crystal & symmetry & case & theory & remark & volume [Å³/atom] & expt. \\
\hline
C$_{8}$H$_{12}$Ag$_{2}$FeN$_{4}$O$_{2}$S$_{2}$ & #14 & - & r2SCAN+rVV10 & - & 11.5 & - \\
LaAgGa$_{3}$ & #119 & - & r2SCAN & - & 20.4 & - \\
YZr2Rh2 & I4/mmm & - & r2SCAN & - & 21.9 & - \\
YGe$_{3}$N$_{5}$ & #33 & - & r2SCAN & - & 13.4 & - \\
LiCuMgSiS$_{4}$ & #4 & - & r2SCAN & - & 19.3 & - \\
TaIr$_{8}$ & #139 & - & MACE-MPA-0 (machine-learned potential) & - & 14.8 & - \\
ordered In$_{0.25}$Al$_{0.75}$P$_{0.5}$As$_{0.5}$ & #160 & -1% biaxial strain in the (0001) plane & r2SCAN0 & - & 22.3 & - \\
PrNdGeI$_{2}$ & #156 & - & r2SCAN+rVV10 & - & 35.7 & - \\
W$_{3}$RhP$_{2}$ & #11 & - & r2SCAN+rVV10 & - & 13.9 & - \\
MgCu3In2 & P-3m1 & - & PBEsol & - & 15.9 & - \\
La$_{2}$Pt$_{4}$Al$_{5}$ & #69 & - & r2SCAN & - & 19.4 & - \\
SrNb$_{2}$ & #227 & - & r2SCAN & - & 25.0 & - \\
Ni7GeO16 & P-3m1 & - & r2SCAN+U+rVV10 & - & 9.8 & - \\
Pt$_{2}$CuAl & #47 & - & PET-OMAD-S (machine-learned potential) & - & 13.6 & - \\
Sr$_{2}$Au & #225 & - & LDA & - & 34.1 & - \\
Ca2VO3 & Immm & - & r2SCAN+U & - & 12.3 & - \\
NbPd & #123 & - & LDA & - & 15.6 & - \\
PdPb$_{2}$ & #140 & - & r2SCAN & - & 23.6 & volume = 22.95 Å³/atom (diffraction) \\
SrCuGa$_{3}$ & #107 & - & OFR2 & - & 19.1 & - \\
NaSn$_{2}$As$_{2}$ & #166 & - & r2SCAN & - & 25.9 & volume = 25.55 Å³/atom (diffraction) \\
AgNCO & Cmcm & - & MACE-MPA-0+D3(BJ) (machine-learned potential) & doubtful: it relaxed to a cell whose proportions differ from the given one's by over 8% & 15.5 & - \\
NiAs-type palladium monoantimonide & - & - & PET-MAD-S 1.6 (machine-learned potential) & - & 20.8 & volume = 20.10 Å³/atom (diffraction) \\
Cs2InH4F & P4/mmm & - & r2SCAN & - & 22.9 & - \\
HfZr$_{5}$Ga$_{3}$O$_{3}$ & #8 & - & PBEsol & - & 15.5 & - \\
YNi$_{4}$Si & #65 & - & HSE06 & - & 13.3 & - \\
BiSc(BO$_{3}$)$_{2}$ & #148 & - & r2SCAN & - & 11.4 & - \\
Ca$_{2}$MgPt$_{4}$Al$_{3}$ & #115 & - & r2SCAN & - & 18.9 & - \\
orthorhombic-I zirconium oxide & #61 & - & r2SCAN & - & 11.3 & ZrO2 (P21/c): volume = 11.88 Å³/atom (diffraction) \\
Ti4Ta2C5F & C2/m & - & r2SCAN & - & 10.8 & - \\
Ti$_{2}$MnRh$_{2}$CuGa$_{2}$ & #115 & - & r2SCAN & - & 13.4 & - \\
2H-BaNiO3 & P63/mmc & -3% uniaxial strain along [0001] & LDA & - & 12.2 & unstrained BaNiO3 (P63/mmc): volume = 13.20 Å³/atom (diffraction) \\
YTc2 & Pnnm & - & r2SCAN & - & 18.5 & YTc2 (P63/mmc): volume = 18.43 Å³/atom (diffraction) \\